| compound | space group | system | method | atomic volume [Å3/atom] | lab value |
|---|---|---|---|---|---|
| CaSr2Zn6 | P6/mmm | - | r2SCAN | 24.0 | - |
| fluorite-type iron disilicide | - | (111)-plane biaxial strain: -0.5% | HSE06 | 12.5 | unstrained FeSi2 (P4/mmm): volume = 12.88 Å³/atom (diffraction) |